Simulation summary

rutile-type PdF2 in P42/mnm by r²SCAN → bulk modulus 100 GPa
MgGeAs2(100)/AlGaAs2(001) [zincblende (100)] junction, lattice match 3 by r2SCAN+rVV10 with HSE06 band edges (remark: not checked against measurements) → valence offset (film less substrate) -0.06 eV, conduction offset (film less substrate) -0.29 eV
Cu2FeSiSe4 in No. 42, Al substitutional on Si (Al_Si), substituted fraction x = 1/4 by GGA-PBEsol (remark: doubtful) → net spin moment of the cell 0.033 μB, largest spin moment on one atom 3.123 μB
Rb2U3O8(IO3)4 in No. 2 by r²SCAN → hole mass (at 6° from a) 22 m_e
Zr4Ni3Rh in No. 25 by r²SCAN → bulk modulus 152 GPa
YBO2Se in No. 36, Cr substitutional on Y (Cr_Y), in the growth regime where the defect forms most readily by r2SCAN with HSE06 band edges (remark: further charges may be stable) → formation energy with Fermi level in mid gap 1.91 eV
Y6Pd13Ga4 in No. 229 by r²SCAN → unscreened plasma energy of free electrons 2.88 eV, lowest plasmon 11.76 eV, plasmonic quality −ε1/ε2 at 633 nm 0.20, sunlight absorbed by an opaque piece 41 %, daylight through a 10 nm film 33 %, mean interband ε2 from 800 to 2500 nm 45
Ba2Y3Si2O8F5 in No. 32 by r²SCAN (remark: signs depend on the cell's orientation) → electrons' part of the Pockels coefficient (r42) 0.26 pm/V, electrons' part of the Pockels coefficient (r23) 0.25 pm/V, electrons' part of the Pockels coefficient (r33) -0.44 pm/V, electrons' part of the Pockels coefficient (r51) -0.07 pm/V, electrons' part of the Pockels coefficient (r13) -0.07 pm/V
Pt2Si(100) on SnF4(001) by r2SCAN+rVV10 → shortest distance across 2.56 Å, interface dipole -1.71 eV
Ba3Sr2Ca4Mg3Si6O24 in No. 143 by r²SCAN → volume 12.6 Å³/atom
ordered MgSe0.4Te0.6 in No. 119, uniaxially strained by -1.6% along [001] by GGA-PBEsol → lowest optical phonon at the zone centre (negative if imaginary) 38.29 cm⁻¹, mean electronic relative permittivity 5.373, long-wavelength refractive index (mean over directions) 2.318, birefringence (extraordinary less ordinary index) 0.000
La2Ir4SnAs3 in P-4m2 by r²SCAN → wavelength (dip in reflectance) 550 nm, reflectance (dip in reflectance) 42 %
HfTa2SnSe8 in P2/m by r2SCAN+rVV10 → volume 24.8 Å³/atom
Cd2MgSSe2 in No. 164 by PET-OMAD-S (machine-learned potential) → formation energy -0.74 eV/atom
FrPtTeO6 in No. 149 by r²SCAN → magnetic moment 0.11 μB/atom
YScRuAg in No. 99 by r²SCAN → bulk modulus 95 GPa
Y3IrO7 in No. 11 by r²SCAN → percent change of axes for 1 percent of volume (a) 0.24, percent change of axes for 1 percent of volume (b) 0.31, percent change of axes for 1 percent of volume (c) 0.32
tantalum bismuth titanium hafnium oxide glass (Ta0.58Bi0.19Ti0.16Hf0.07O2.195) by r2SCAN+rVV10 (remark: a learned potential made the glass) → Cahill-Pohl minimum thermal conductivity at 300 K 0.75 W/(m K), Cahill-Pohl minimum thermal conductivity at high temperature 0.80 W/(m K), longitudinal speed of sound 3.98 km/s, transverse speed of sound 2.12 km/s
AgCrHfS4 in No. 74 by HSE → electronic permittivity 7.62, refractive index 2.76, birefringence 0.036, reflectance below the gap 0.219, electronic polarisability 23.4 Å³ per formula unit
Ti2NbCu6 in P6/mmm by mBEEF → calculated band gap 0.00 eV
(111)-oriented aluminum surface in No. 229, Al termination above Al by r²SCAN → work function 4.20 eV [observed: Al (fcc, Fm-3m): work function = 4.24 eV (single crystal, (111) face)]
Zr3RuCu2 in P4/mmm, 99Ru Mössbauer spectrum by r²SCAN → isomer shift against Ru metal (Ru) -0.01 mm/s, quadrupole coupling (Ru) -0.13 mm/s, field gradient Vzz (Ru) -1.62 ×10²¹ V/m², field gradient's asymmetry (Ru) 0.00
bismuth monotelluride in No. 123 by GGA-PBEsol → volume 32.4 Å³/atom [observed: BiTe (P-3m1): volume = 33.89 Å³/atom (diffraction)]
AlF3(01−12)/CuAu(101) interface by r2SCAN+rVV10 → spacing 1.83 Å
ZnSiP in No. 12 by r²SCAN → field gradient Vzz (P) 5.45 ×10²¹ V/m², field gradient's asymmetry (P) 0.11
La2InCu in Fm-3m by BEEF-vdW → lowest optical phonon at the zone centre (negative if imaginary) 32.91 cm⁻¹
Rb2Yb2BiP in No. 99 by r2SCAN+rVV10 → electron density of states mass 1.2 m_e, effective density of conduction states at 300 K 3.1e+19 per cm³, distance to the next conduction band 0.31 eV, distance to the next valence band 0.00 eV
P42/n Ag4SiO4(110) on Cmc21 Si2N2O(110) by r2SCAN+rVV10 → work of separation 2.35 J/m², shortest distance across 1.66 Å, interface dipole -1.01 eV
Ti2F13 in No. 2 by r2SCAN+rVV10 → spin polarisation of current -100 %
TbYGeBr2 in P3m1 by r2SCAN+rVV10 → nearest neighbours (Tb–Ge) 2.86 Å, nearest neighbours (Y–Ge) 2.86 Å, nearest neighbours (Y–Br) 2.95 Å, nearest neighbours (Tb–Br) 2.96 Å
CsReCl2F6 in P21/c by r²SCAN → mean Bader charge (Cs) 0.94 e, mean Bader charge (Re) 2.92 e, mean Bader charge (Cl) 0.01 e, mean Bader charge (F) -0.65 e
AgMgPO4 in No. 2 by r²SCAN → r2SCAN gap without the coupling 2.37 eV